Mn₅O₉F in P1 by HSE06 hybrid DFT → calculated band gap 2.2 eV
YSbO₄ in P1̄ by r2SCAN meta-GGA → energy above hull 0.0 meV/atom, cohesive energy 5.63 eV/atom, density 6.08 g/cm³, formation energy with spin-orbit coupling -2.622 eV/atom
SrCaIr2Si2 in P4mm by r2SCAN meta-GGA → quadrupole coupling size (Ca) 1.06 MHz, highest NQR line (Ca) 0.226 MHz
NiZrF₆ in R3̄ by GGA-PBEsol (remark: doubtful) → mean electron mass 1.73 m_e
InSiS3 in P-31m by r2SCAN with spin–orbit coupling → undoped conductivity over relaxation time (900 K) 0.00030 ×10¹⁸ per Ω m s
ordered Mg₀.₁₂₅Zn₀.₈₇₅O in Cm by r2SCAN meta-GGA → refractive indices for light polarised (at θ = 0° from z and φ = 0° from x) 2.009, refractive indices for light polarised (along b) 2.010, refractive indices for light polarised (along a) 2.024
K₄Y₃UTe₈ in R3̄m by r2SCAN+rVV10 → calculated band gap with spin-orbit coupling 0.21 eV
Ta2Ir2InSb in I-42d, at 300 K by r2SCAN meta-GGA → lattice thermal conductivity 16 W/(m K), isotopically pure lattice thermal conductivity 16 W/(m K), lattice thermal conductivity in 100 nm grains 8.8 W/(m K), lattice thermal diffusivity 8.1 mm²/s, isochoric heat capacity 2.00 MJ/(m³ K), heat capacity weighted anharmonic linewidth percent of frequency 0.35
LiBi₃O₄Cl₂ in Amm2 by r2SCAN meta-GGA → energy above hull 6 meV/atom, cohesive energy 3.78 eV/atom, density 7.05 g/cm³, formation energy with spin-orbit coupling -1.406 eV/atom
MgIn₁₁ in P4/mmm by r2SCAN meta-GGA (remark: elastically unstable) → density 6.95 g/cm³
Sc5Al3C4 in P4/mbm by r2SCAN meta-GGA → energy of formation -0.6 eV/atom
ordered AlP₀.₂₅As₀.₂₅Sb₀.₅ in I4̄ by GGA-PBEsol (remark: doubtful) → mean electronic relative permittivity 10.70, mean lattice thermal conductivity at 300 K 25.46 W/(m K), lattice thermal conductivity across the c axis at 300 K 26.45 W/(m K), lattice thermal conductivity along the c axis at 300 K 23.47 W/(m K), mean lattice thermal conductivity at 300 K with a single isotope of each element 25.88 W/(m K), long-wavelength refractive index (mean over directions) 3.271
YWGe₃ in P6₃/mmc by r2SCAN meta-GGA → states at the Fermi level 0.24 per eV per atom
LaSc₃ in P6̄m2 by SevenNet-l3i5 (machine-learned potential) → bulk modulus 39 GPa
Ag2(NH3)4SO4 in P-421c by r2SCAN+rVV10 → shear modulus 10.9 GPa, Young's modulus 29.4 GPa, Poisson ratio 0.34, density 2.89 g/cm³, hydrostatic bulk modulus 30.8 GPa, universal anisotropy index 0.19; vs expt.: density 2.7695 g/cm³ (single crystal, 293 K)
Pd₃In in Pm3̄m, +1.5% isotropic strain within the (111) plane by MACE-MPA-0 (machine-learned potential) → energy relative to the unstrained cell 4.734 meV/atom, mean in-plane stress, positive in tension 2.910 GPa
La₂InGe₂ in P4/mbm, (110)-oriented surface, top layer a half-occupied layer of In, then La by r2SCAN meta-GGA → work function 3.2 eV
Sc₂PtSn in P2₁/m, (010)-oriented surface, d_slab = 6.6 Å by PET-MAD-S 1.6 (machine-learned potential) → surface energy 1.4 J/m2
CdIn₂P₂Te in Imm2 by r2SCAN+rVV10 → shear modulus 25 GPa, Young's modulus 65 GPa
HgCdI2 in R3m by r2SCAN+rVV10 → volume 36 Å³/atom
manganese(II) sulfate in Cmcm, T = 300 K by r2SCAN+U → cubic forces at classical thermal displacements percent of harmonic 12, four phonon percent of heat carrying phonons scattering 14, tunnelling percent of conductivity 8
CsBeF₃ in Pnma by r2SCAN meta-GGA → volume 18 Å³/atom; vs expt.: volume 18.54 Å³/atom (diffraction)
Na₂Au₂Zn in Immm by r2SCAN meta-GGA → interband ε2 (3 eV) 2.5, interband ε2 (5 eV) 3.0
CsCuZrS3 in Cmcm by r2SCAN meta-GGA → density 4.40 g/cm³, energy above competing phases -100 meV/atom, cohesive energy 4.68 eV/atom